DFT results

When Rh3CuCa2O8 (space group Cm, #8) (temp. 300 K) is calculated with r2SCAN, the lattice component of thermal conductivity (κl) is 9.8 W m-1 K-1, the monoisotopic lattice thermal conductivity is 9.8 W m-1 K-1, the κ_lat (grain size 100 nm) is 5.6 W m-1 K-1, the lattice contribution to the thermal diffusivity is 3.9 mm²/s, the constant-volume heat capacity is 2.52 MJ/(m³ K) and the heat-capacity-weighted anharmonic linewidth (% of frequency) is 0.90.

When NaNiIO6 (space group P312) (at 300 K) is calculated with r2SCAN, the lattice component of thermal conductivity (κl) is 13 W m-1 K-1, the monoisotopic lattice thermal conductivity is 13 W m-1 K-1, the κ_lat (grain size 100 nm) is 8.6 W m-1 K-1, the lattice contribution to the thermal diffusivity is 5.3 mm²/s, the constant-volume heat capacity is 2.43 MJ/(m³ K) and the heat-capacity-weighted anharmonic linewidth (% of frequency) is 1.0.

When half-Heusler SnPtTh (temp. 600 K) is calculated with r2SCAN, the lattice component of thermal conductivity (κl) is 1.9 W m-1 K-1, the monoisotopic lattice thermal conductivity is 2.0 W m-1 K-1, the κ_lat (grain size 100 nm) is 1.5 W m-1 K-1, the lattice contribution to the thermal diffusivity is 1.2 mm²/s, the constant-volume heat capacity is 1.57 MJ/(m³ K) and the heat-capacity-weighted anharmonic linewidth (% of frequency) is 2.8.

When GaDyO3 (space group Pnma, #62) (temp. 300 K) is calculated with r2SCAN, the lattice component of thermal conductivity (κl) is 7.1 W m-1 K-1, the monoisotopic lattice thermal conductivity is 7.2 W m-1 K-1, the κ_lat (grain size 100 nm) is 4.5 W m-1 K-1, the lattice contribution to the thermal diffusivity is 2.4 mm²/s, the constant-volume heat capacity is 2.97 MJ/(m³ K) and the heat-capacity-weighted anharmonic linewidth (% of frequency) is 2.2.

When Sr3BiN (space group P63/mmc) (at 600 K) is calculated with r2SCAN+rVV10, the lattice component of thermal conductivity (κl) is 1.6 W m-1 K-1, the monoisotopic lattice thermal conductivity is 1.6 W m-1 K-1, the κ_lat (grain size 100 nm) is 1.4 W m-1 K-1, the lattice contribution to the thermal diffusivity is 1.1 mm²/s, the constant-volume heat capacity is 1.40 MJ/(m³ K) and the heat-capacity-weighted anharmonic linewidth (% of frequency) is 5.7.

When InAsO4 (space group I41/amd, #141) (temp. 300 K) is calculated with r2SCAN, the lattice component of thermal conductivity (κl) is 6.2 W m-1 K-1, the monoisotopic lattice thermal conductivity is 6.2 W m-1 K-1, the κ_lat (grain size 100 nm) is 4.7 W m-1 K-1, the lattice contribution to the thermal diffusivity is 2.5 mm²/s, the constant-volume heat capacity is 2.54 MJ/(m³ K) and the heat-capacity-weighted anharmonic linewidth (% of frequency) is 2.5.

We ran r2SCAN+rVV10 on MoWTeSe3 (space group P-6m2, #187) (temp. 600 K) and found that its κph ∥ a is 20 W m-1 K-1, its lattice thermal conductivity along the b axis is 20 W m-1 K-1 and its lattice thermal conductivity along [001] is 0.70 W m-1 K-1.

We ran r2SCAN on Cr2Ag2GeS6 (space group C2/m, #12) (temp. 300 K) and found that its lattice component of thermal conductivity (κl) is 4.7 W m-1 K-1, its monoisotopic lattice thermal conductivity is 4.7 W m-1 K-1, its κ_lat (grain size 100 nm) is 3.6 W m-1 K-1, its lattice contribution to the thermal diffusivity is 2.6 mm²/s, its constant-volume heat capacity is 1.78 MJ/(m³ K) and its heat-capacity-weighted anharmonic linewidth (% of frequency) is 6.1.

We ran r2SCAN on Cu3PtO6 (space group R3) (at 600 K) and found that its κph ∥ a is 4.5 W m-1 K-1, its lattice thermal conductivity along the b axis is 4.5 W m-1 K-1 and its lattice thermal conductivity along [001] is 4.5 W m-1 K-1.

We ran r2SCAN on Cr3Se3S (space group Cm, #8) (temp. 300 K) (remark: metallic, and in good metals electrons carry most of the heat; the lattice part leaves out scattering by electrons, so may be too high) and found that its κph ∥ a is 3.9 W m-1 K-1, its lattice thermal conductivity along the b axis is 6.7 W m-1 K-1 and its lattice thermal conductivity along [001] is 4.1 W m-1 K-1.

When Ruddlesden-Popper ZrBa2O4 (temp. 300 K) is calculated with r2SCAN, the κph ∥ a is 4.0 W m-1 K-1, the lattice thermal conductivity along the b axis is 4.0 W m-1 K-1 and the lattice thermal conductivity along [001] is 3.1 W m-1 K-1.

When CuBa2O2Se (space group P4/mmm, #123) (temp. 600 K) is calculated with r2SCAN, the lattice component of thermal conductivity (κl) is 1.9 W m-1 K-1, the monoisotopic lattice thermal conductivity is 1.9 W m-1 K-1, the κ_lat (grain size 100 nm) is 1.7 W m-1 K-1, the lattice contribution to the thermal diffusivity is 0.96 mm²/s, the constant-volume heat capacity is 2.01 MJ/(m³ K) and the heat-capacity-weighted anharmonic linewidth (% of frequency) is 6.8.

When Ga2Mg3Se6 (space group R3, #146) (temp. 600 K) is calculated with r2SCAN+rVV10, the κph ∥ a is 2.0 W m-1 K-1, the lattice thermal conductivity along the b axis is 2.0 W m-1 K-1 and the lattice thermal conductivity along [001] is 2.2 W m-1 K-1.

We ran r2SCAN on A-type Pm2O3 (temp. 600 K) and found that its κph ∥ a is 2.8 W m-1 K-1, its lattice thermal conductivity along the b axis is 2.8 W m-1 K-1 and its lattice thermal conductivity along [001] is 2.7 W m-1 K-1.

When PtNa2O3 (space group Fddd, #70) (temp. 600 K) is calculated with r2SCAN, the κph ∥ a is 4.9 W m-1 K-1, the lattice thermal conductivity along the b axis is 5.4 W m-1 K-1 and the lattice thermal conductivity along [001] is 5.2 W m-1 K-1.

We ran r2SCAN+U on V2Si2O7 (space group P-1, #2) (temp. 600 K) and found that its κph ∥ a is 3.9 W m-1 K-1, its lattice thermal conductivity along the b axis is 4.0 W m-1 K-1 and its lattice thermal conductivity along [001] is 3.9 W m-1 K-1.

When Sr4BaO5 (space group C2/m, #12) (temp. 300 K) is calculated with r2SCAN, the lattice component of thermal conductivity (κl) is 4.1 W m-1 K-1, the monoisotopic lattice thermal conductivity is 4.2 W m-1 K-1, the κ_lat (grain size 100 nm) is 2.8 W m-1 K-1, the lattice contribution to the thermal diffusivity is 2.0 mm²/s, the constant-volume heat capacity is 2.09 MJ/(m³ K) and the heat-capacity-weighted anharmonic linewidth (% of frequency) is 3.8.

We ran r2SCAN on Be2ZnS3 (space group Fdd2, #43) (temp. 300 K) and found that its lattice component of thermal conductivity (κl) is 20 W m-1 K-1, its monoisotopic lattice thermal conductivity is 20 W m-1 K-1, its κ_lat (grain size 100 nm) is 5.8 W m-1 K-1, its lattice contribution to the thermal diffusivity is 9.6 mm²/s, its constant-volume heat capacity is 2.05 MJ/(m³ K) and its heat-capacity-weighted anharmonic linewidth (% of frequency) is 0.58.

When GaTeCl (space group Pnnm) (at 600 K) is calculated with r2SCAN+rVV10, the κph ∥ a is 1.1 W m-1 K-1, the lattice thermal conductivity along the b axis is 0.42 W m-1 K-1 and the lattice thermal conductivity along [001] is 1.5 W m-1 K-1.

We ran r2SCAN on Zn4RbAs3 (space group P4/mmm, #123) (temp. 300 K) and found that its lattice component of thermal conductivity (κl) is 1.5 W m-1 K-1, its monoisotopic lattice thermal conductivity is 1.5 W m-1 K-1, its κ_lat (grain size 100 nm) is 1.3 W m-1 K-1, its lattice contribution to the thermal diffusivity is 0.85 mm²/s, its constant-volume heat capacity is 1.78 MJ/(m³ K) and its heat-capacity-weighted anharmonic linewidth (% of frequency) is 6.4. Measurements on Zn4RbAs3 (P4/mmm) find a thermal conductivity of 1.61 W/(m K) (polycrystal, doped, 97% dense, 312 K, less the electrons' part, laser flash).

We ran r2SCAN on InIr2Nb2Sb (space group I-42d, #122) (temp. 300 K) and found that its lattice component of thermal conductivity (κl) is 15 W m-1 K-1, its monoisotopic lattice thermal conductivity is 15 W m-1 K-1, its κ_lat (grain size 100 nm) is 8.1 W m-1 K-1, its lattice contribution to the thermal diffusivity is 7.7 mm²/s, its constant-volume heat capacity is 1.97 MJ/(m³ K) and its heat-capacity-weighted anharmonic linewidth (% of frequency) is 0.41.

When RuBi2AgO8 (space group Cmmm, #65) (temp. 300 K) is calculated with r2SCAN (remark: metallic, and in good metals electrons carry most of the heat; the lattice part leaves out scattering by electrons, so may be too high), the κph ∥ a is 9.4 W m-1 K-1, the lattice thermal conductivity along the b axis is 6.6 W m-1 K-1 and the lattice thermal conductivity along [001] is 7.2 W m-1 K-1.

We ran r2SCAN+rVV10 on WSeS (space group P-6m2, #187) (temp. 300 K) and found that its lattice component of thermal conductivity (κl) is 72 W m-1 K-1, its monoisotopic lattice thermal conductivity is 89 W m-1 K-1, its κ_lat (grain size 100 nm) is 22 W m-1 K-1, its lattice contribution to the thermal diffusivity is 38 mm²/s, its constant-volume heat capacity is 1.90 MJ/(m³ K) and its heat-capacity-weighted anharmonic linewidth (% of frequency) is 0.18.

We ran r2SCAN on PbCsPO4 (space group Pnma, #62) (temp. 300 K) and found that its lattice component of thermal conductivity (κl) is 0.76 W m-1 K-1, its monoisotopic lattice thermal conductivity is 0.76 W m-1 K-1, its κ_lat (grain size 100 nm) is 0.70 W m-1 K-1, its lattice contribution to the thermal diffusivity is 0.45 mm²/s and its constant-volume heat capacity is 1.69 MJ/(m³ K).